DFT results

With r²SCAN, from the optical spectrum, we obtain for Al2Cu4Pt (C2/m, #12) a ħω_p (Drude) of 6.85 eV.
Calculations on CrTl3F6 (Fm-3m, #225) with r²SCAN+U yield a ρ_calc of 7.11 g/cm3.
Calculations on Tl2TeO3 (P21/c, #14) with DFT (r2SCAN) yield a ρ_calc of 7.56 g/cm3, an E_compound − E_competing phases of -21 meV/atom and an atomization energy per atom of 3.48 eV/atom.
Experiment gives NaOH (Cmcm) a formation enthalpy of -425.61 kJ/mol (298.15 K). With DFT-PBEsol, we obtain for monoclinic NaOH (P21/m) a formation enthalpy of -1.4 eV/atom.
Calculations on Rh2Li5 (P4/mbm, #127) with r²SCAN+rVV10 yield a site magnetic moment (max.) of 0.53 μ_B, a saturation magnetic polarisation Js of 0.00 T, an absolute value of the spin polarization at EF of 0.0 % and a lowest energy among non-FM spin configurations, referenced to FM of -12.6 meV per magnetic atom.
In the lab, unstrained NaF (Fm-3m) shows a highest zone-centre phonon of 250.5 cm⁻¹. With DFT-PBEsol, we obtain for rocksalt NaF (+0.5% biaxial strain in the (001) plane) (remark: without LO-TO splitting) a maximum zone-center phonon frequency (no LO-TO splitting) of 248 cm⁻¹.
With DFT (r2SCAN), we obtain for PbAgLu (P63mc, #186) a volume of 24 A^3/atom.
Calculations on ZnMgSeS (I212121, #24) with r²SCANh yield a net magnetic moment μ of 0.0 μ_B/atom.
Calculations on C15 Pt2Sr with DFT (r2SCAN) yield a volume of 20 A^3/atom.
Calculations on CaCuO2 (P4/mmm) (+1% biaxial strain in the (100) plane) with DFT-PBEsol yield a density of electronic states g(E) within roughly 0.2 eV on either side of the Fermi level of 0.176 states/eV per atom, a Fermi-surface average of vF of 6.687 10⁵ m/s, a direction-averaged Drude plasma frequency of 4.326 eV, a direction-averaged ρλ of 18.47 10⁻¹⁶ Ω m², a ΔE vs. the undeformed cell of 1.642 meV/atom and a mean biaxial stress (tension positive) of 2.202 GPa.
Measurements on Cu2O (Pn-3m) find a band gap of 2.1 eV (cuprite). Calculations on Cu2O (Pn-3m, #224) with DFT-PBE yield a computed band gap of 0.6 eV.
Calculations on Cs2SrH4 (I4/mmm) with DFT (r2SCAN) yield a ρ_calc of 3.23 g/cm3, an E_compound − E_competing phases of 14 meV/atom and an atomization energy per atom of 2.20 eV/atom.
With DFT-PBEsol, we obtain for HfTi2N3 (I4/mmm) an ab-plane ρ × λ of 6.071 10⁻¹⁶ Ω m², a ρ0λ along c of 19.76 10⁻¹⁶ Ω m², a polycrystalline Poisson's ratio ν (Hill average) of 0.234, a longitudinal wave velocity of the polycrystalline aggregate of 7.793 km s⁻¹, a shear sound speed (polycrystalline) of 4.590 km s⁻¹ and an elastic Debye temperature θD of 699.7 K.
Calculations on an isolated sheet of orthorhombic GeS (Pnma, #62) (4 layers) with rSCAN yield an average electron effective mass of 1.54 mₑ.
Calculations on HfNbB2 (R-3m) (on the lattice of HfNbC2) with DFT-PBEsol yield an ab-plane ρ × λ of 8.993 10⁻¹⁶ Ω m² and a ρ0λ along c of 8.995 10⁻¹⁶ Ω m².
Calculations on LaCN2F (Cmcm, #63) with hybrid DFT (HSE06) yield a computed band gap of 4.0 eV.
Experimentally, SrHBr (P4/nmm) has a density of 4.22 g/cm³ (PbClF type, 298 K). With r²SCAN+rVV10, we obtain for SrHBr (P4/nmm, #129) a ρ_calc of 4.37 g/cm3, an E_compound − E_competing phases of -53 meV/atom and an atomization energy per atom of 3.55 eV/atom.
Calculations on Al4BaKSi4 (P4/mmm, #123) with DFT (r2SCAN) yield a net magnetic moment μ of 0.0 μ_B/atom.
Calculations on Cd2Sb2O7 (Fd-3m, #227) with r²SCAN+rVV10 yield a ρ_calc of 7.12 g/cm3, an E_compound − E_competing phases of -56 meV/atom and an atomization energy per atom of 4.17 eV/atom.
With DFT (r2SCAN), we obtain for ZnMgRb2F6 (P4/mmm, #123) a net magnetic moment μ of 0.0 μ_B/atom.
When YH3 (P63cm) is measured, the optical gap is 2.66 eV (at room temperature, by optical transmission, on an epitaxial film). Calculations on YH3 (P63cm, #185) with G₀W₀@r²SCAN yield a minimum direct G0W0 band gap (r2SCAN starting point) of 1.09 eV and a minimum direct gap minus fundamental gap from G0W0 on top of r2SCAN of 0.00 eV.
Calculations on SnS2 (P63/mmc, #194) with PBE+D3(BJ) (remark: doubtful) yield a density of electronic states g(E) within roughly 0.2 eV on either side of the Fermi level of 0.197 states/eV per atom.
Calculations on FeCuLiF6 (Pc, #7) with r²SCAN+U yield a net magnetic moment μ of 0.4 μ_B/atom.
With DFT (LDA), we obtain for Li3PSe4 (I-42m, #121) a ρ_calc of 3.564 g/cm3, a ⟨dNN⟩ of 2.316 angstrom, a unit cell dimension a of 5.843 angstrom, a c-axis lattice parameter of 10.03 angstrom and an average Se nearest-neighbor distance of 2.205 angstrom.